Computed values

Q: What does LDA give for palladium sulfide in P63/mmc?
A: The softest optical mode frequency at q = 0 (negative if unstable) is 96.57 cm⁻¹.

Task: estimate the PET-MAD-S 1.6 (machine-learned potential) result for NbSiC in P4/nmm.
Answer: softest optical mode frequency at q = 0 (negative if unstable) 70.14 cm⁻¹

Q: What does PBEsol give for ZrW2 in Fd-3m?
A: The softest optical mode frequency at q = 0 (negative if unstable) is 134.7 cm⁻¹, the total EPC strength λ is 0.217 and the 300 K electron mean free path is 14.01 nm.

Task: estimate the SevenNet-l3i5 (machine-learned potential) result for WTiC in R3m.
Answer: softest optical mode frequency at q = 0 (negative if unstable) 183.1 cm⁻¹

Task: estimate the PBE result for ordered Hg0.5Zn0.5S in P3m1.
Answer: softest optical mode frequency at q = 0 (negative if unstable) 38.41 cm⁻¹

Task: estimate the PBEsol result for SrSnGe in P-6m2.
Answer: softest optical mode frequency at q = 0 (negative if unstable) 36.19 cm⁻¹

Task: estimate the PBEsol result for CaZn2As2 in P-3m1 (at a pressure of 4 GPa).
Answer: softest optical mode frequency at q = 0 (negative if unstable) 70.98 cm⁻¹, Tr(κL)/3 at 300 K 6.018 W/m-K, in-plane (⊥ c) lattice thermal conductivity at 300 K 7.138 W/m-K, κL along the c axis at 300 K 3.777 W/m-K and directionally averaged lattice thermal conductivity at 300 K without isotope scattering 6.088 W/m-K

Task: estimate the PBE result for α-LiFeO2-type lithium indium oxide.
Answer: softest optical mode frequency at q = 0 (negative if unstable) 136.2 cm⁻¹

Task: estimate the PBEsol result for alpha-LiAlO2 in R-3m (at 3 GPa).
Answer: softest optical mode frequency at q = 0 (negative if unstable) 269.9 cm⁻¹, Tr(κL)/3 at 300 K 27.20 W/m-K, in-plane (⊥ c) lattice thermal conductivity at 300 K 35.15 W/m-K, κL along the c axis at 300 K 11.31 W/m-K and directionally averaged lattice thermal conductivity at 300 K without isotope scattering 28.47 W/m-K
Measurements on LiAlO2 (P41212) at ambient pressure find a thermal conductivity of 13.5 W/(m K) (300 K, experimental value quoted from Ortiz et al.).

Q: What does PBE give for B2 PdCu in Pm-3m ((001)-plane biaxial strain: +2.4%)?
A: The softest optical mode frequency at q = 0 (negative if unstable) is 191.8 cm⁻¹.

Q: What does PBEsol give for Fe2P-type palladium silicide?
A: The softest optical mode frequency at q = 0 (negative if unstable) is 51.02 cm⁻¹.

Q: What does r²SCAN give for TiAgAl2 in P4/mmm?
A: The softest optical mode frequency at q = 0 (negative if unstable) is 150.2 cm⁻¹.

Task: estimate the PET-OMat-S (machine-learned potential) result for Cd6SSe2Te3 in P3m1.
Answer: softest optical mode frequency at q = 0 (negative if unstable) 18.77 cm⁻¹

Q: What does PBEsol give for CaC2-type yttrium dicarbide (applied [001]–[100] shear of +0.75%)?
A: The softest optical mode frequency at q = 0 (negative if unstable) is 339.8 cm⁻¹.

Q: What does rigid-ion Morse (force field) give for titanium orthosilicate in F-43m?
A: The softest optical mode frequency at q = 0 (negative if unstable) is 81.16 cm⁻¹.

Q: What does PBEsol give for HfTaVC2 in R3m?
A: The softest optical mode frequency at q = 0 (negative if unstable) is 84.72 cm⁻¹, the phonon-limited in-plane resistivity ρab at 300 K is 48.88 μΩ cm, the c-axis ρe-ph at 300 K is 52.60 μΩ cm, the total EPC strength λ is 1.041 and the 300 K electron mean free path is 6.959 nm.

Q: What does PBEsol give for zinc-blende ZnS ((001)-plane biaxial strain: -1.2%)?
A: The softest optical mode frequency at q = 0 (negative if unstable) is 284.0 cm⁻¹.

Q: What does LDA give for zinc-blende CdTe in F-43m (+1% biaxial strain in the (001) plane)?
A: The softest optical mode frequency at q = 0 (negative if unstable) is 145.5 cm⁻¹.

Task: estimate the PBEsol result for AuAgCd2 in Fm-3m.
Answer: softest optical mode frequency at q = 0 (negative if unstable) 84.95 cm⁻¹

Task: estimate the SCAN result for cubic lithium sulfide (applied [110]–[001] shear of +4.5%).
Answer: softest optical mode frequency at q = 0 (negative if unstable) 303.3 cm⁻¹

Q: What does PBEsol give for Ti2RuMo in P4/mmm?
A: The softest optical mode frequency at q = 0 (negative if unstable) is 146.5 cm⁻¹, the phonon-limited in-plane resistivity ρab at 300 K is 9.238 μΩ cm, the c-axis ρe-ph at 300 K is 10.75 μΩ cm, the total EPC strength λ is 0.411 and the 300 K electron mean free path is 7.868 nm.

Task: estimate the PET-OMAD-S (machine-learned potential) result for AgHgSbS3 in Cc.
Answer: softest optical mode frequency at q = 0 (negative if unstable) 20.77 cm⁻¹

Task: estimate the CHGNet 0.3.0 (machine-learned potential) result for LaCo2B2 in I4/mmm (+2% uniaxial strain along [001]).
Answer: softest optical mode frequency at q = 0 (negative if unstable) 77.70 cm⁻¹

Task: estimate the PET-MAD-S 1.6 (machine-learned potential) result for Y2AuCuSb4 in P-4m2.
Answer: softest optical mode frequency at q = 0 (negative if unstable) 22.14 cm⁻¹

Q: What does PBEsol give for BeZn2S3 in P3m1?
A: The softest optical mode frequency at q = 0 (negative if unstable) is 66.31 cm⁻¹, the mean electronic dielectric constant ε∞ is 5.811, the average linear CTE at 300 K is 6.453 10⁻⁶/K, the basal-plane linear expansion coefficient α⊥ at 300 K is 6.929 10⁻⁶/K, the CTE ∥ c at 300 K is 5.500 10⁻⁶/K and the average Grüneisen parameter at 300 K is 0.800.

Task: estimate the SevenNet-l3i5 (machine-learned potential) result for ZrNbCN in P3m1.
Answer: softest optical mode frequency at q = 0 (negative if unstable) 184.4 cm⁻¹

Task: estimate the SevenNet-0+D3(BJ) (machine-learned potential) result for CdCS3 in R-3c.
Answer: softest optical mode frequency at q = 0 (negative if unstable) -55.49 cm⁻¹

Q: What does Tersoff (force field) give for Ge3Si7 in R3m?
A: The softest optical mode frequency at q = 0 (negative if unstable) is 74.89 cm⁻¹.

Task: estimate the spline MEAM (force field) result for α-Ti in P63/mmc (-3.6% biaxial strain in the (0001) plane, other dimensions held).
Answer: softest optical mode frequency at q = 0 (negative if unstable) 123.4 cm⁻¹

Q: What does PET-OMat-S (machine-learned potential) give for RuNiGe4 in R-3m?
A: The softest optical mode frequency at q = 0 (negative if unstable) is 59.14 cm⁻¹.

Task: estimate the PBEsol result for WSiC2 in P-4m2.
Answer: softest optical mode frequency at q = 0 (negative if unstable) 16.79 cm⁻¹

Q: What does r²SCAN give for Ag2Ga3 in P-3m1?
A: The softest optical mode frequency at q = 0 (negative if unstable) is 43.52 cm⁻¹.